Measured properties

Rb2AsH5O6 (P21/c, 56 atoms per cell, 100 K, diffraction) by measurement -> volume of the conventional unit cell 726.4 Å³
NaCa2Al2P2H5O11F4 (P21/m, 54 atoms per cell, diffraction) by measurement -> volume of the conventional unit cell 530.3 Å³
WC (α, hexagonal, P-6m2, Z = 1) by measurement -> volume of the conventional unit cell 20.76 Å³
Ni2P2O7 (P21/c, 22 atoms per cell, diffraction) by measurement -> volume of the conventional unit cell 235.5 Å³
GdRh (CsCl type, Pm-3m, Z = 1, 298 K) by measurement -> volume of the conventional unit cell 40.53 Å³
Na2Se (antifluorite, Fm-3m, 12 atoms per cell) by measurement -> volume of the conventional unit cell 317.6 Å³
BH8C5N2F3 (P21/m, 38 atoms per cell, 173 K, diffraction) by measurement -> volume of the conventional unit cell 354.8 Å³
MgSiP2 (I-42d, 16 atoms per cell, diffraction) by measurement -> volume of the conventional unit cell 330.4 Å³